Simulation summary

formula, space group, case, method, remark, result, experiment
orthorhombic TiGaSi, Cmcm, "+1.6% strain along the [010] axis, no transverse cell relaxation", DFT (PBEsol), without LO-TO splitting, maximum zone-center phonon frequency (no LO-TO splitting) 397 cm-1, -
hexagonal Zr3Fe3Ga2Si, P-62m, -, r2SCAN meta-GGA, -, largest atom-resolved magnetic moment 2.46 Bohr magnetons; saturation magnetic polarisation Js 0.00 T; modulus of the electron spin polarization P(EF) 0.00 %; FM stabilisation energy against the most favourable competing order -5 meV per magnetic atom, -
Ag2FeSiS4, Pc, -, r²SCAN shifted to the HSE06 gap, -, refractive index n (λ → ∞) 2.30; electronic contribution to the dielectric constant 5.31; optical constant n at 589 nm 2.40; long-wavelength birefringence 0.045; Δn(589 nm) 0.051; Abbe number 15, -
monoclinic Fe2MoO4, C2/m, -, r²SCAN+U, -, shear modulus of elasticity 57.1 GPa; tensile modulus 155 GPa; Poisson coefficient 0.36; theoretical density 5.64 g cm⁻³; bulk modulus under hydrostatic loading 182 GPa; universal elastic anisotropy (AU) 0.02, -
GdFeO3, Pnma, -, r²SCAN+U, without LO-TO splitting, maximum zone-center phonon frequency (no LO-TO splitting) 649 cm-1, "highest zone-centre phonon = 640.5 cm⁻¹ (powder, 80 K, Raman)"
triclinic K2Mn(SO4)2·2H2O, P-1, -, r²SCAN+U and HSE06, -, band center of the strongest IR absorption 1053 cm-1; intensity of the strongest infrared line 1608 km/mol; summed IR intensity ΣI_IR 13253 km/mol; highest infrared-active longitudinal optical mode frequency 3626 cm-1, -
hexagonal Ba4NiRhZn2(0001) slab, P-6m2, "Ba-terminated, with NiZn beneath and, on the other side, Ba-terminated, with RhZn beneath", r²SCAN+rVV10, -, "avg. surface energy γs 0.28 J/m²; cleavage energy per unit area 35.2 meV Å⁻²; average of the principal surface stresses (mean of both faces, tension positive) -0.1 N/m", -
orthorhombic MgAg14Au, Amm2, -, r2SCAN meta-GGA, -, V/N 17 Å^3/atom, -
rhombohedral Na4Ce3MnS8, R-3m, -, r2SCAN meta-GGA, -, electronic density of states at the Fermi level N(EF) 0.85 per eV per atom, -
hexagonal ScNiGa, P-62m, uniaxial strain ε = -3% along [1-100], r2SCAN meta-GGA, -, mean transverse strain ε_trans 1.086 %, -
BiSb, P63mc, -, r²SCAN+rVV10, -, formation enthalpy 0.1 eV atom⁻¹, -
tetragonal La4PdCu, P4/mcc, -, r2SCAN meta-GGA, -, main component Vzz of the EFG tensor at Pd -4.19 ×10²¹ V/m²; Pd quadrupolar asymmetry parameter ηQ 0.00; Pd quadrupolar coupling magnitude 66.8 MHz; highest NQR transition frequency for Pd 20.0 MHz, -
tetragonal ordered MgTe0.5Se0.5, I-42d, "Nd_Mg, at the chemical potential limit most favorable to the defect", r²SCAN+rVV10 with HSE06 band edges, further charges may be stable, formation energy ΔEf with the Fermi level at the center of the bandgap 0.78 eV, -
tetragonal Gd3Se2F4, I4/mmm, -, r2SCAN meta-GGA, "doubtful: the run may have ended in a false, metastable or unconverged electronic or spin state", electronic DOS in a window of about ±0.2 eV centered on the Fermi energy 1.606 states/eV per atom; spin polarization near the Fermi level -94.46 %; largest single-site spin moment (m_max) 6.903 Bohr magnetons, -
Ca2Ga1.786Al0.214O5, Ima2, random alloy, r2SCAN meta-GGA, -, V/N 12 Å^3/atom, -
orthorhombic Hf3Ru, Immm, -, r2SCAN meta-GGA, -, lowest Γ-point phonon frequency excluding acoustic modes (imaginary reported as negative) 86.49 cm-1, -
tetragonal Zr3Ni4Bi2Sb2, I-42m, electrons, r²SCAN + SOC, "The undoped crystal's own electrons and holes change the coefficient by 10 μV/K or more up to 10¹⁸ per cm³ at 600 K and up to 10¹⁹ at 900 K, and the second set's often at heavier doping and lower temperature too. Those values hang on the gap, and on giving electrons and holes the same relaxation time. HSE06 gives these bands a gap of 0.59 eV", largest ratio of power factor to scattering time at 300 K 13 ×10¹⁰ W/(m K² s); largest ratio of power factor to scattering time at 600 K 40 ×10¹⁰ W/(m K² s); largest ratio of power factor to scattering time at 900 K 69 ×10¹⁰ W/(m K² s), -
monoclinic SrGa2P2, P21/c, -, r2SCAN meta-GGA, -, electron DOS effective mass 1.0 m0; NC (300 K) 2.5e+19 cm^-3; energy separation between the two lowest conduction bands 0.02 eV; effective mass of a hole (m*h) 0.87 m0; valence band DOS mass 2.0 m0; 300 K effective density of valence-band states NV 7.2e+19 cm^-3, -
tetragonal Rb2Hg2PdI4, I4/mmm, -, HSE06 hybrid DFT, -, calculated bandgap 0.3 eV, -
tetragonal Rb3TiF7, P4/mbm, -, r2SCAN meta-GGA, -, ∂Eg/∂p -13.1 meV/GPa; calculated volume deformation potential of the band gap aV 0.38 eV; calculated logarithmic volume derivative of the minimum direct bandgap 0.38 eV; bulk modulus under hydrostatic loading 28.7 GPa, -
hexagonal WMoS2Se2, P-6m2, -, rVV10, -, bulk modulus B0 55 GPa, -
Ba2AgBi3, Pmm2, -, r²SCAN+rVV10, -, bulk modulus B0 36 GPa, -
CuTa2O6, P42/mnm, -, "Meep, on r²SCAN+U with the gap of HSE06", -, extinction ratio of the wire-grid polariser at a wavelength of 365 nm 0.7 dB; TM transmittance of the wire-grid polarizer at 365 nm 95 %, -
rhombohedral TlCu2InCl6, R-3, uniaxial strain ε = -0.75% along [11-20], DFT (PBEsol), -, V/N 27 Å^3/atom, -
cubic LaScF6, Fm-3m, -, r2SCAN meta-GGA, -, frequency of the highest phonon mode 606 cm-1; maximum ωLO(Γ) 596 cm-1; average phonon wavenumber 230 cm-1; Debye temperature from the first moment of the phonon density of states 441 K; max. phononic bandgap width 89 cm-1; zero-point vibrational energy (ZPVE) 42.7 meV per atom, -
film of SrMoO4(001) on Cu2ZnGeSe4(001), -, -, r²SCAN+rVV10, -, W_sep 0.64 J/m²; minimum interfacial distance 2.17 Å; interface dipole potential -0.58 eV, -
tetragonal Ti2Pd2In, P4/mbm, -, r2SCAN meta-GGA, -, R(450 nm) 55 %; R(550 nm) 58 %; R(633 nm) 60 %; R(650 nm) 60 %, -
rhombohedral InNbO3, R-3, -, r2SCAN meta-GGA, -, bulk/shear modulus ratio 1.63; vl 3.31 km/s; shear wave velocity 1.92 km/s; average speed of sound 2.13 km/s; Debye temperature 244 K; minimal lattice thermal conductivity (k_min) 0.59 W m⁻¹ K⁻¹, -
MoO3, P63/m, "interstitial Li, in equilibrium with the phases into which the crystal would decompose", r²SCAN with HSE06 band edges, further charges may be stable, "E_f(q = +1, EF = E_VBM) -2.25 eV; E_f(q = 0, EF = E_VBM) 1.23 eV", -
cubic LiTl2AlCl6, Fm-3m, -, r2SCAN meta-GGA, -, mean Li Bader volume 3.8 Å³; mean Tl Bader volume 29.6 Å³; mean Al Bader volume 4.2 Å³; mean Cl Bader volume 27.9 Å³, -
L12 TiPt3, Pm-3m, -, r2SCAN meta-GGA, -, titanium 3d occupation number per atom 2.7; occupied Ti 3d band centre relative to EF -3.53 eV; platinum 5d occupation number per atom 8.9; occupied Pt 5d band centre relative to EF -4.20 eV, -
monoclinic Li6NiCo(CO3)2(PO4)2, Pm, -, r²SCAN+U shifted to the HSE06 gap, -, optical absorption edge at 1 μm⁻¹ (direct transitions only) 5.75 eV; calculated absorption onset relative to the band gap 0.86 eV; optical absorption edge at 10 μm⁻¹ (direct transitions only) 6.06 eV; direct-transition absorption coefficient α(589 nm) 0.00 per μm; photovoltaic efficiency limit of a 0.5 μm film from direct optical transitions 0.0 %, -